Task: estimate the HSE06 hybrid DFT result for neutral Te on the Se site (Te(Se)) in Ag2CdSeSiTe3 in Cm (supercell size: 32 atoms).
Answer: computed widest DOS gap near the Fermi level E_F 1.092 eV and computed E_LUMO − E_HOMO 1.092 eV

Task: estimate the HSE06 hybrid DFT result for a Pd-for-Si substitution (Pd(Si)) in davemaoite (calcium metasilicate) in Pm-3m (12.5% Pd doping).
Answer: computed widest DOS gap near the Fermi level E_F 3.123 eV and computed E_LUMO − E_HOMO 2.998 eV

Task: estimate the B3PW91 result for CoGa15N16 in Im-3m.
Answer: computed widest DOS gap near the Fermi level E_F 2.258 eV and computed E_LUMO − E_HOMO 2.258 eV

Task: estimate the DD-r2SCANH result for a Sb-for-Pb substitution (Sb(Pb)) (site 7 of 9) in lead germanate in P3 (1/15 substitution).
Answer: computed widest DOS gap near the Fermi level E_F 2.661 eV, computed E_LUMO − E_HOMO 1.361 eV, total magnetic moment per cell 1 Bohr magnetons and max. atomic spin moment m_s 0.065 Bohr magnetons
In experiments on undoped Pb5Ge3O11 (P3), the band gap is 3.2 eV (single crystal, approximate).

Task: estimate the LAK result for Ge2SiSn in Cm.
Answer: computed widest DOS gap near the Fermi level E_F 0.621 eV and computed E_LUMO − E_HOMO 0.621 eV

Q: What does M05-2X give for an As-for-Mg substitution (As(Mg)) in cubic magnesium peroxide (1/16 substitution) (remark: doubtful: the cell's symmetry or starting geometry may have kept it from a lower structure)?
A: The computed widest DOS gap near the Fermi level E_F is 4.121 eV, the computed E_LUMO − E_HOMO is 0.000 eV and the max. atomic spin moment m_s is 0.109 Bohr magnetons.
Experimentally, MgO2 (Pa-3) has an optical gap of 4.41 eV (nanostructure, UV-Vis absorption).

Q: What does HSE06+D3(BJ) give for a S-for-Te substitution (S(Te)) (3-fold site) in tellurobismuthite (bismuth(III) telluride) (1/21 substitution)?
A: The computed widest DOS gap near the Fermi level E_F is 0.770 eV and the computed E_LUMO − E_HOMO is 0.770 eV.
In experiments on undoped Bi2Te3 (rhombohedral tetradymite, R-3m), the band gap is 0.17 eV.

Q: What does r2SCANh give for Ga5InSb6 in P3m1?
A: The computed widest DOS gap near the Fermi level E_F is 0.535 eV and the computed E_LUMO − E_HOMO is 0.535 eV.